1. δ-GaSe: HSE06+D3 V/N 23.6 Å^3/atom [experiment: volume = 24.41 Å³/atom (diffraction)]
2. C₆H₁₈O₈P₂Zn in C2/c: r²SCAN+rVV10 enthalpy of formation -0.86 eV/atom
3. Fr2MnCl4 in I4/mmm: r²SCAN+U+rVV10 nearest-neighbour Mn–Cl distance 2.52 Å, nearest-neighbour Fr–Cl distance 3.55 Å
4. Ba4TiSb4 in P42/nmc, Nb on Ti's site: r²SCAN+rVV10 with HSE06 band edges (remark: further charges may be stable) emission FWHM at 300 K for hole capture in charge state 0 0.23 eV
5. ordered Rb₃As₀.₅P₀.₅ in P-6m2: r2SCAN r2SCAN band gap without spin-orbit coupling 0.22 eV
6. PbN₃Cl in P2₁/m: r2SCAN softest optical mode frequency at q = 0 (negative if unstable) 27.68 1/cm, average ε∞ 4.859, static refractive index n(0) averaged over directions 2.204
7. Np(P₂S₆)₂ in I4₁/a: r2SCAN effective mass of holes in the a–b plane 14 m0, hole effective mass along c 1.2 m0
8. MoO₃-II in P2₁/m, (001)-oriented surface, O termination above Mo: r²SCAN+rVV10 surface energy σ 0.21 J m⁻²